When rock-salt RbCl (Fm-3m) is calculated with SCAN, the volume is 35.6 Å³/atom. Experimentally, it has a volume of 35.60 Å³/atom (diffraction).
When Zn3PCl3 (Pm) is calculated with r2SCAN+rVV10, the volume is 23.5 Å³/atom.
When LiBiSe2 (lithium bismuth selenide) (R-3m, #166) is calculated with GGA-PBEsol, the volume is 23.4 Å³/atom.
When Mn2CrWO6 (manganese chromium tungsten oxide) (P1, #1) is calculated with r2SCAN+U, the volume is 10.9 Å³/atom.
When Ni2FeAl (I4/mmm) is calculated with r²SCAN, the volume is 11.6 Å³/atom.
We ran HSEsol on CsMgBi (P4/nmm) and found that its volume is 37.2 Å³/atom.
We ran r²SCAN on ScOs2Ga5 intermetallic (I4/mmm, #139) and found that its volume is 15.9 Å³/atom.
We ran r2SCAN+D3 on phosphorus pentafluoride (P63/mmc, #194) and found that its volume is 12.9 Å³/atom.
When rock-salt scandium nitride (Fm-3m, #225) is calculated with MACE-MPA-0 (machine-learned potential), the volume is 11.5 Å³/atom. In the lab, it shows a volume of 11.39 Å³/atom (diffraction).
We ran GGA-PBE on rhodium monotelluride (P63/mmc, #194) and found that its volume is 21.1 Å³/atom. As measured, it has a volume of 19.51 Å³/atom (diffraction).
We ran GGA-PBE on CsAgZrTe3 (cesium silver zirconium telluride) (Cmcm, #63) and found that its volume is 34.7 Å³/atom.
When Li3CoF5 (lithium cobalt fluoride) (P-1, #2) is calculated with r2SCAN+U, the volume is 9.8 Å³/atom.
When 211 MAX phase vanadium aluminum carbide is calculated with SevenNet-0 (machine-learned potential), the volume is 12.1 Å³/atom.
When rock-salt lanthanum phosphide (under uniaxial strain of -1.5% in the [001] direction) is calculated with r²SCAN, the volume is 27.7 Å³/atom. In experiments on unstrained LaP (Fm-3m), the volume is 27.18 Å³/atom (diffraction).
When TaW2 intermetallic (I4/mmm, #139) is calculated with r²SCAN, the volume is 16.5 Å³/atom.
When SrRh2Bi2 intermetallic (I4/mmm, #139) is calculated with r²SCAN, the volume is 25.1 Å³/atom.